{"compound": "Bi1 Cs1 K2", "space_group": "Fm3̄m", "method": "DFT-HSE06", "calculated smallest direct band-gap energy E_g,dir [eV]": 1.07, "calculated SOC-corrected band gap [eV]": 0.57, "calculated E_g^dir (with SOC) [eV]": 0.57}
{"compound": "Ga4 Ir1 Pd1 Sc2", "space_group": "Amm2", "method": "DFT-r2SCAN", "free-carrier plasma energy without interband screening [eV]": 4.36, "minimum unscreened plasma energy over polarizations [eV]": 3.74, "lowest bulk plasmon energy [eV]": 14.61, "LSPR quality factor −ε′/ε″ (λ = 633 nm)": 0.14, "opaque-surface solar absorptance α_sol [%]": 43, "visible light transmittance of a 10 nm film [%]": 30}
{"compound": "Ag1 Sn3 Zr5", "space_group": "P6₃/mcm", "method": "DFT-r2SCAN", "interband ε_2 averaged over 800–2500 nm": 29}
{"compound": "Ni6AlAs", "space_group": "P4/mmm", "method": "DFT-HSE06", "largest absolute integrated magnetization in any Ni atomic sphere [μ_B]": 0.76}
{"compound": "Ca1 Ni1 O7 P2", "space_group": "P1̄", "method": "r2SCAN+U", "cell volume per atom [Å³ per atom]": 11, "lab value": "volume 11.32 Å³/atom (diffraction)"}
{"compound": "Ge1 Pd1 Sn2 Sr1", "space_group": "I4mm", "method": "DFT-HSE06", "calculated band gap [eV]": 0.0}
{"compound": "Na1 O4 P1 Sr1", "space_group": "Pnma", "method": "DFT-r2SCAN", "average atomic basin volume of sodium from Bader analysis [Å3]": 9.3, "average atomic basin volume of strontium from Bader analysis [Å3]": 15.9, "average atomic basin volume of phosphorus from Bader analysis [Å3]": 2.8, "average atomic basin volume of oxygen from Bader analysis [Å3]": 16.2}
{"compound": "cubic Cu₃Au(100) grown on cubic SrO(100)", "method": "r2SCAN+rVV10", "shortest interfacial contact distance [Å]": 2.64, "interface dipole [eV]": 2.35}
{"compound": "VS2", "space_group": "Pa-3", "system": "on the lattice of MnS2", "method": "MACE-MPA-0 (machine-learned potential)", "lowest zone-centre optic mode frequency (negative when imaginary) [cm^-1]": -84.26}
{"compound": "Fe1 Ge1 O6 Sb1", "space_group": "P4₂nm", "method": "r2SCAN+U", "V_zz(Sb) [×10²¹ V/m²]": -5.04, "asymmetry parameter η of the Sb EFG tensor": 0.07, "absolute value of the nuclear quadrupole coupling constant of antimony [MHz]": 66.2, "highest ν_NQR(Sb) [MHz]": 19.8}
{"compound": "Ge2 Ir1 Pt1", "space_group": "Pmn2₁", "method": "DFT-r2SCAN", "E_f [eV per atom]": -0.5}
{"compound": "PtSe2O5", "space_group": "C2/c", "method": "r2SCAN+rVV10", "√⟨u²⟩ per Cartesian component for Pt at 0 K [Å]": 0.033, "√⟨u²⟩ per Cartesian component for Se at 0 K [Å]": 0.039, "√⟨u²⟩ per Cartesian component for O at 0 K [Å]": 0.060}
{"compound": "Ta3Nb4Pd", "space_group": "Pmmm", "method": "DFT-r2SCAN", "imaginary dielectric function ε_2 (interband only) at 3 eV": 16, "imaginary dielectric function ε_2 (interband only) at 5 eV": 16}
{"compound": "amorphous Sb29Ge20Te44Se7", "method": "r2SCAN with HSE06's shift", "remark": "a learned potential made the glass; this method failed a lab check: Tauc gap, between like materials", "calculated E_Tauc [eV]": 0.444}
{"compound": "Cd4TeSe3", "space_group": "P-43m", "method": "r2SCAN+rVV10", "C11 [GPa]": 61.3, "C12 [GPa]": 45.5, "C44 [GPa]": 20.6}
{"compound": "Cd4 S3 Te1", "space_group": "Cm", "system": "(0 1 0) facet, 10.6 Å thick", "method": "vdW-DF3-opt1", "calculated band gap [eV]": 1.3}